Computed values

Measurements on Ba2P2S6 (P21/c) find a volume of 25.44 Å³/atom (diffraction). Calculations on Ba2P2S6 [P2_1/c] with r2SCAN+rVV10 yield a volume of 25.5 Å³ per atom.